Simulation summary

CaRhGa [Pnma]; DFT-r2SCAN; mean atomic volume: 19 Å³ per atom
AgYOSe [P4/nmm, no. 129]; DFT-r2SCAN; B_0: 84 GPa
CoFeP [Pnma, no. 62], (112)-oriented surface; DFT-r2SCAN; work function Φ: 4.6 eV
hafnium indium carbide MAX phase [P6₃/mmc, no. 194], Mg in dilute solid solution; DFT-r2SCAN (remark: it replaces In); E_sol at the solubility limit: 0.12 eV; volume change of the host lattice: 2.3 Å³ per solute atom
IrInO₄ [P2/c, no. 13], 600 K; DFT-r2SCAN; lattice contribution to the thermal conductivity parallel to a: 5.4 W/m-K; lattice thermal conductivity along the b axis: 5.1 W/m-K; κ_lat (c axis): 8.0 W/m-K
ZnSnSb2 [I-42d]; r²SCAN+rVV10; B_0: 50 GPa; vs observed: bulk modulus 52.6 GPa (polycrystal, from pulse-echo speeds of sound extrapolated to zero porosity)
Si2ON2 [Cmc21], Rh on Si's site; DD-RSH-CAM; (+3/+1) defect level above the top of the valence band: 0.38 eV; (+3/+1) defect level below the bottom of the conduction band: 7.75 eV; (+1/0) defect level above the top of the valence band: 1.86 eV; (+1/0) defect level below the bottom of the conduction band: 6.27 eV; (0/-1) defect level above the top of the valence band: 3.42 eV; (0/-1) defect level below the bottom of the conduction band: 4.71 eV
PbSeO₄ (lead selenate) [I4₁/a, no. 88]; DFT-HSE06; computed energy gap: 4.5 eV; vs observed: PbSeO4 (P21/c): band gap 4.3 eV (powder, diffuse reflectance)